PET-OMAD-S (machine-learned potential) gives Sb2Se3 in R-3c a mean atomic volume of 29 Å3/atom. Measurements on Sb2Se3 (Pnma) find a volume of 27.09 Å³/atom (diffraction).
r2SCAN with HSE06 band edges gives an O interstitial (O_i) in Ruddlesden–Popper Ba3Sn2O7 (growth conditions giving the lowest defect formation energy) (remark: further charges may be stable) a defect formation energy with EF halfway between the VBM and CBM of 2.03 eV.
HSE06 predicts that Cl on O's site in TaVO5 in P21/c (site 4e at 0.42 0.24 0.55) (remark: further charges may be stable) has a (+1/0) thermodynamic transition level above the valence band edge of 2.78 eV and a donor ionization energy (+1/0) of 0.82 eV.
r2SCAN+U gives FeSe2O5 in C2/c a mh* (9° from c*) of 7.9 mₑ and a hole effective mass at 9 degrees from the crystallographic a direction of 12 mₑ.
r2SCAN gives V2W2Mo3 in C2/m a DOS at EF of 0.48 per eV per atom.
r2SCAN+D3(BJ) gives TaNb2MoS8 in Pmm2 a lattice parameter a of 3.292 Å, a lattice constant b of 12.20 Å, a cell length c of 5.711 Å, a crystallographic density Dx of 5.207 g cm⁻³, a mean nearest-neighbour (NN) spacing of 2.443 Å and a min. S–1NN distance of 2.426 Å.
revTPSS gives NiTa2O6 in P42/mnm a calculated E_gap of 1.9 eV.
HSE06 predicts that MgZn7Se2Te6 in Cm has a calculated largest eigenvalue gap in the neighborhood of the Fermi level of 2.055 eV and a calculated energy of the lowest unoccupied state relative to the highest occupied state of 2.055 eV.
r2SCAN gives Na2SiO3 in Cmc21 (evaluated at temperature T = 300 K) an intragrain lattice thermal conductivity along a for a grain size of 100 nm of 3.3 W m-1 K-1, a single-grain lattice thermal conductivity κl (b axis, 100 nm grain) of 3.6 W m-1 K-1 and an intragrain lattice thermal conductivity along c for a grain size of 100 nm of 5.8 W m-1 K-1.
HSE06 predicts that Au on Si's site next to P on Si's site in diamond cubic Si in Fd-3m (remark: shallow levels aren't counted) has a max. stable charge state of 1 e and a q_min (most negative stable charge) of -1 e.
r2SCAN and r2SCAN+rVV10 gives GeSiAsP in P3m1 a static k value of 10.
r2SCAN gives Ca2Mg(BO3)2 in C2/m (evaluated at temperature T = 600 K) an intragrain lattice thermal conductivity along a for a grain size of 100 nm of 2.2 W m-1 K-1, a single-grain lattice thermal conductivity κl (b axis, 100 nm grain) of 2.4 W m-1 K-1 and an intragrain lattice thermal conductivity along c for a grain size of 100 nm of 1.9 W m-1 K-1.
r2SCAN gives CuAgGa in P4/nmm an ε2 at 0.5 eV excluding the intraband (Drude) term of 50, an ε2 at 0.75 eV excluding the intraband (Drude) term of 16, an ε2 at 1 eV excluding the intraband (Drude) term of 17, an ε2 at 1.25 eV excluding the intraband (Drude) term of 17, an ε2 at 1.5 eV excluding the intraband (Drude) term of 16 and an ε2 at 2 eV excluding the intraband (Drude) term of 17.
r2SCAN+U gives Ac6NpO12 in R-3 a net magnetization of 0.034 T.
r2SCAN+D4 predicts that beta-GaS in P63/mmc has a longitudinal elastic wave velocity of 4.08 km/s, a transverse speed of sound of 2.39 km/s and a characteristic Debye temperature Θ of 254 K. Experimentally, it has a Debye temperature of 215 K (hexagonal).
vdW-DF-C09 gives MgBiS2Br(100) in C2/m (18.9 Å thin film) a conduction band minimum below the vacuum level of 4.0 eV.